crystal & symmetry & case & experimental value & method & remark & result \\
\hline
C₂₆H₂₆Cu₂N₈O₈ & #2 & - & - & r2SCAN+rVV10 & - & E_exf 14.2 meV Å⁻²; exfoliation energy E_exf 23 meV/atom; exfoliation energy without layer relaxation 19.6 meV Å⁻²; single-layer ionization energy (IE) 4.86 eV \\
Hg2ReF6 & P-31m & - & - & r2SCAN+rVV10 & - & unsigned on-site spin magnetic moment (Re, w/ SOC) 0.76 μB \\
Sc3In2N5 & C2/m & - & - & PET-MAD-S 1.6 (machine-learned potential) & - & Voigt–Reuss–Hill shear modulus 122.8 GPa; isotropic Young's modulus in the Voigt–Reuss–Hill (VRH) scheme 305.2 GPa; VRH Poisson's ratio 0.243; longitudinal sound speed in the polycrystalline material 7.697 km/s; polycrystalline transverse sound velocity 4.484 km/s; Debye temperature ΘD from the average sound velocity 650.2 K \\
YRuCuSi2 & I-4m2 & - & - & r²SCAN & - & electric field gradient (EFG) Vzz at yttrium nuclei -1.08 ×10²¹ V/m²; ηQ(Y) 0.00; electric field gradient (EFG) Vzz at ruthenium nuclei -5.72 ×10²¹ V/m²; ηQ(Ru) 0.00; Ru quadrupolar coupling constant CQ (absolute value) 63.6 MHz; highest pure quadrupole resonance frequency of ruthenium 19.1 MHz \\
W₃MoFe₈ & #156 & - & - & r²SCAN & - & ωp 2.84 eV; root-mean-square Fermi velocity 2.44 ×10⁵ m/s; resistivity–mean free path product (ρλ) 15.8 ×10⁻¹⁶ Ω m²; minimum plasma frequency 2.82 eV; maximum plasma frequency 2.85 eV; electrical resistivity times electron mean free path (ρ·λ) for transport along the best axis 15.2 ×10⁻¹⁶ Ω m² \\
hexagonal SrAgP(101̄0) contacted by cubic YMg(100) & - & - & - & r2SCAN+rVV10 with HSE06 band edges & this method failed a lab check: a barrier's change between two metals on one substrate & Ec − EF at the interface 0.888 eV; EF − Ev at the interface 0.0548 eV \\
Mg₈Ni₂In & #12 & - & - & r²SCAN & - & width of the photon-energy range with hyperbolic dispersion 0.00 eV; average interband ε₂ between 800 and 2500 nm 52 \\
LaNiGa & Pnma & - & - & r²SCAN & - & La 5d PDOS at EF (states/eV/La atom) 0.62; La 4f PDOS at EF (states/eV/La atom) 0.080; Ni 3d PDOS at EF (states/eV/Ni atom) 0.50; Ga 4s PDOS at EF (states/eV/Ga atom) 0.023; Ga 4p PDOS at EF (states/eV/Ga atom) 0.50 \\
MnTi2S6 & P-3m1 & - & - & r2SCAN+rVV10 & - & effective density of states for holes at T = 300 K 5e+19 per cm³; separation of the two highest valence bands in the VBM spin channel 0.00 eV; energy spacing ΔE between the α- and β-spin valence-band tops 0.01 eV \\
YCo3O6 & C2/m & interstitial O & - & r2SCAN with HSE06 band edges & further charges may be stable & acceptor level (0/-) above Ev 2.09 eV; acceptor level (0/-) below Ec 2.08 eV; double acceptor level (-/2-) above Ev 2.69 eV; double acceptor level (-/2-) below Ec 1.48 eV \\
PtAu & #166 & - & - & MS2 & - & average DOS within approximately ±0.2 eV of the Fermi level 0.598 states/eV per atom; average electron speed at the Fermi level 6.428 10⁵ m/s \\
LaAg₂Pb₂ & #139 & - & - & r²SCAN & - & V/N 27 Å^3/atom \\
TiCrC₂ & #194 & - & - & r²SCAN & metallic, and in good metals electrons carry most of the heat & Pugh's ratio B/G 1.35; longitudinal wave velocity 9.54 km/s; transverse sound velocity 5.82 km/s; average sound velocity 6.43 km/s; TD 917 K; amorphous limit of the lattice thermal conductivity 2.7 W/m·K \\
GeSbSeS glass (atomic ratio Ge:Sb:Se:S = 24:19:44:13) & - & - & - & r2SCAN+rVV10 & a learned potential made the glass & density 4.572 g/cm³; E 21.743 GPa; mean coordination number 2.720; average bond distance 2.482 Å; energy of formation from the elements -0.179 eV atom⁻¹ \\
RaFe2S3 & Amm2 & - & - & r2SCAN shifted to the HSE06 gap & - & zero-frequency electronic refractive index 2.59; electronic part of the relative permittivity (εel) 6.73; real part of the complex refractive index at 589 nm 3.41; double refraction at long wavelengths 0.416; 589 nm birefringence 1.239; energy at which direct absorption first reaches 1 per micrometre 2.16 eV \\
Ba2ZnBiAs & Cmc21 & - & - & r2SCAN+rVV10 & - & Bi quadrupolar coupling constant CQ (absolute value) 622 MHz; highest pure quadrupole resonance frequency of bismuth 101 MHz; electric field gradient (EFG) Vzz at arsenic nuclei -14.1 ×10²¹ V/m²; ηQ(As) 0.94; As quadrupolar coupling constant CQ (absolute value) 106 MHz; highest pure quadrupole resonance frequency of arsenic 60.1 MHz \\
Sc2Ni2In & P4/mbm & - & - & r2SCAN+rVV10 & - & density 6.41 g/cm³; decomposition energy (negative if stable) 17 meV/atom; cohesive energy 4.71 eV atom⁻¹; electronic DOS g(EF) 0.52 per eV per atom \\
ZnAl₂Se₂S₂ & #5 & at 300 kelvin & - & r²SCAN & - & lattice thermal conductivity 11 W/m·K; isotopically pure κph 11 W/m·K; lattice thermal conductivity at a grain size of 100 nm 4.6 W/m·K; lattice contribution to the thermal diffusivity 6.7 mm²/s; CV/V 1.62 MJ/(m³ K); anharmonic phonon line width in % of frequency (heat-capacity-weighted average) 0.84 \\
RbAu5 & P6/mmm & - & - & r²SCAN & - & absorption cross section per particle volume (C_abs/V) for a small sphere immersed in water, 400 to 700 nm 22 μm²/μm³; absorption cross section per particle volume (C_abs/V) for a small sphere immersed in water, 700 to 1350 nm 11 μm²/μm³ \\
tetragonal HfO₂(100) contacted by monoclinic Ta₂Se₃(101̄) & - & - & - & r2SCAN+rVV10 with HSE06 band edges & this method failed a lab check: a barrier's change between two metals on one substrate & Ec − EF at the interface 1.90 eV; EF − Ev at the interface 4.40 eV \\
FeCoNi₂ & #139 & - & - & PET-OMat-S (machine-learned potential) & - & lowest q = 0 optical phonon frequency ν_opt (minus sign if imaginary) 188.1 1/cm \\
EuIn₂As₂ & #194 & - & EuIn2As2 (P63/mmc): band gap 0.1 eV (doped, infrared interband onset) & r2SCAN+rVV10 & - & computed band gap Eg 0.0 eV \\
BaAu₂Te₂ & #62 & - & - & r2SCAN+rVV10 & - & Ba 5p electron count per atom (filled states) 6.0; occupied Ba 5p band centre relative to the VBM -13.90 eV; Au 5d electron count per atom (filled states) 9.8; occupied Au 5d band centre relative to the VBM -4.35 eV; Te 5s electron count per atom (filled states) 1.9; occupied Te 5s band centre relative to the VBM -11.71 eV \\
TiNi & Cmcm & - & - & HSEsol & - & average DOS within approximately ±0.4 eV of the Fermi level 0.447 states/eV per atom \\